Computed values

- SnP2O7 (P21/c): r²SCAN bulk/shear modulus ratio 1.40, longitudinal sound velocity 4.98 km s⁻¹, transverse speed of sound 3.01 km s⁻¹, average speed of sound 3.33 km s⁻¹, θD 415 K, amorphous limit of the lattice thermal conductivity 1.1 W/m-K
- Nb5Mo4Fe (P4/mmm): r²SCAN (remark: metallic, and in good metals electrons carry most of the heat) bulk/shear modulus ratio 2.92, longitudinal sound velocity 5.77 km s⁻¹, transverse speed of sound 2.80 km s⁻¹, average speed of sound 3.14 km s⁻¹, θD 369 K, amorphous limit of the lattice thermal conductivity 0.98 W/m-K
- Pd4Y5Si6 (#71): r²SCAN (remark: metallic, and in good metals electrons carry most of the heat) bulk/shear modulus ratio 1.72, longitudinal sound velocity 5.83 km s⁻¹, transverse speed of sound 3.34 km s⁻¹, average speed of sound 3.71 km s⁻¹, θD 415 K, amorphous limit of the lattice thermal conductivity 0.98 W/m-K
- IrTiGe (#187): r²SCAN (remark: metallic, and in good metals electrons carry most of the heat) bulk/shear modulus ratio 2.51, longitudinal sound velocity 5.24 km s⁻¹, transverse speed of sound 2.67 km s⁻¹, average speed of sound 2.99 km s⁻¹, θD 361 K, amorphous limit of the lattice thermal conductivity 0.97 W/m-K; vs expt.: IrTiGe (Pnma): Debye temperature 399 K (polycrystal, calorimetric, T^3 term of low-temperature specific heat)
- Zr4Mg5 (#139): r²SCAN (remark: metallic, and in good metals electrons carry most of the heat) bulk/shear modulus ratio 1.73, longitudinal sound velocity 5.24 km s⁻¹, transverse speed of sound 2.99 km s⁻¹, average speed of sound 3.32 km s⁻¹, θD 349 K, amorphous limit of the lattice thermal conductivity 0.78 W/m-K
- ordered FeTe0.75S0.25 (#99): r2SCAN+rVV10 bulk/shear modulus ratio 1.39, longitudinal sound velocity 3.00 km s⁻¹, transverse speed of sound 1.82 km s⁻¹, average speed of sound 2.01 km s⁻¹, θD 209 K, amorphous limit of the lattice thermal conductivity 0.45 W/m-K
- BaSrZn (I4mm): r²SCAN (remark: metallic, and in good metals electrons carry most of the heat) bulk/shear modulus ratio 1.44, longitudinal sound velocity 2.82 km s⁻¹, transverse speed of sound 1.69 km s⁻¹, average speed of sound 1.87 km s⁻¹, θD 162 K, amorphous limit of the lattice thermal conductivity 0.29 W/m-K
- praseodymium orthogallate (#62): r²SCAN bulk/shear modulus ratio 2.04, longitudinal sound velocity 6.41 km s⁻¹, transverse speed of sound 3.50 km s⁻¹, average speed of sound 3.90 km s⁻¹, θD 511 K, amorphous limit of the lattice thermal conductivity 1.4 W/m-K